DD-r2SCANH with spin-orbit coupling gives LuTiSbO6 in P312 a computed band-gap energy of 5.44 eV.
SCAN predicts that fluorite-type titanium dihydride (at a pressure of 6 GPa) has a computed band-gap energy of 0.00 eV. Measurements on TiH2 (Fm-3m) at ambient pressure find a band gap of 0 eV (metallic, no gap).
PBEsol+D3(BJ) gives CaMg2Sb2 in P-3m1 a computed band-gap energy of 0.63 eV.
hybrid DFT (HSE06) gives a (101)-oriented surface of tetragonal platinum monosulfide (18.1 Å thick film) a computed band-gap energy of 1.40 eV. Experimentally, bulk PtS (P42/mmc) has an optical gap of 0.8 eV (298 K).
r2SCAN+rVV10 gives Na6ZnSe4 in P63mc a computed band-gap energy of 2.21 eV. In experiments on it, the band gap is 3.0 eV (powder, diffuse reflectance).
DFT-PBEsol gives inverse perovskite barium lithium fluoride (at a pressure of 4 GPa) a computed band-gap energy of 6.67 eV. In the lab, LiBaF3 (Pm-3m) at ambient pressure shows an optical gap of 10.08 eV (single crystal, VUV absorption edge).
GW (G₀W₀@PBE) gives zinc-blende ZnSe in F-43m (ε_biax = +3% in the (110) plane, all other strains zero) a computed band-gap energy of 1.97 eV. In experiments on unstrained ZnSe (F-43m), the band gap is 2.67 eV (300 K, direct).
DFT-PBEsol predicts that CaNiGeH in P4/nmm has a computed band-gap energy of 0.00 eV.
DFT (r2SCAN) gives copper niobium selenide (Cu3NbSe4) in P-43m (constrained to the Cu3NbS4 lattice) a computed band-gap energy of 1.43 eV. In experiments on unstrained Cu3NbSe4 (P-43m), the band gap is 2.13 eV (optical).
hybrid DFT (HSE06) gives vanadium dioxide fluoride (VO2F) in P1 a computed band-gap energy of 3.17 eV.
DD-r2SCANH with spin-orbit coupling predicts that Cs2GaBiH2 in Imm2 has a computed band-gap energy of 1.95 eV.
AM05 predicts that Sn2GeSi3N8 in Pm has a computed band-gap energy of 1.96 eV.
r2SCAN+D4 gives antimony selenide iodide (SbSeI) in Pnma a computed band-gap energy of 1.20 eV. Measurements on SbSeI (Pnma) find a band gap of 1.66 eV.
HSE06+D3 gives BaSnSb2Te5 in P3m1 a computed band-gap energy of 0.62 eV.
r2SCAN+rVV10 predicts that Mg2ZrCd in R-3 has a computed band-gap energy of 0.00 eV.
r2SCAN+rVV10 predicts that TlGeIBr2 in Cm has a computed band-gap energy of 0.80 eV.
hybrid DFT (HSE06) predicts that SiGe in P-3m1 ((0001)-plane biaxial strain: +1%) has a computed band-gap energy of 0.55 eV. In the lab, Si0.5Ge0.5 (alloy, amorphous) shows an optical gap of 1.43 eV (film, hydrogenated a-Si,Ge:H, about 50 at.% Ge, magnetron sputtered, Tauc plot).
HSE06@PBE gives B1 magnesium sulphide a computed band-gap energy of 3.90 eV.
DFT-PBE gives a (010)-oriented surface of Ni2GaAs in Pmc21 (11.6 Å thick film) a computed band-gap energy of 0.00 eV.
DFT-PBEsol gives zinc-blende boron nitride (under uniaxial strain of -1% in the [110] direction) a computed band-gap energy of 4.20 eV. In the lab, unstrained BN (cubic, F-43m) shows a band gap of 6.0 eV.
DFT (LDA) gives a 2D sheet of Sn4SSeTe2 a computed band-gap energy of 0.58 eV.
HSE06+D3 predicts that iron sesquioxide (Fe2O3) in C2/c has a computed band-gap energy of 3.28 eV. Experimentally, Fe2O3 (α, R-3c) has a band gap of 2.2 eV (pure).
hybrid DFT (HSE06) predicts that PbTaSbO6 in P312 has a computed band-gap energy of 3.14 eV.
hybrid DFT (HSE06) gives zinc-blende cadmium(II) selenide in F-43m a computed band-gap energy of 1.49 eV. In the lab, it shows a band gap of 1.7 eV (sphalerite, 300 K, direct).
hybrid DFT (HSE06) gives Mg4As2S in Fd-3m a computed band-gap energy of 0.89 eV.
GW (G₀W₀@PBE) predicts that strontium sulphide (SrS) in Fm-3m (constrained to the BaS lattice) has a computed band-gap energy of 4.24 eV. Measurements on unstrained SrS (Fm-3m) find a band gap of 4.32 eV (an indirect gap, at an unstated temperature).
hybrid DFT (HSE06) gives hexagonal lanthanum(III) hydroxide a computed band-gap energy of 5.37 eV.
PBE+D3 predicts that rock-salt lanthanum monosulphide has a computed band-gap energy of 0.00 eV. In the lab, LaS (Fm-3m) shows a band gap of 0 eV (a metal, no gap).
DFT (LDA) predicts that wurtzite magnesium selenide has a computed band-gap energy of 2.54 eV. In experiments on MgSe (zinc blende, F-43m), the band gap is 4.05 eV (300 K).
DFT-PBEsol gives β1-trinickel silicide (at a pressure of 1.5 GPa) a computed band-gap energy of 0.00 eV. As measured, Ni3Si (Pm-3m) at ambient pressure has a band gap of 0 eV (metallic, no gap).
hybrid DFT (HSE06) gives K3NaP2O6F2 in P-3m1 a computed band-gap energy of 6.37 eV.
hybrid DFT (HSE06) gives RbAsSe2 in C2/m a computed band-gap energy of 1.52 eV.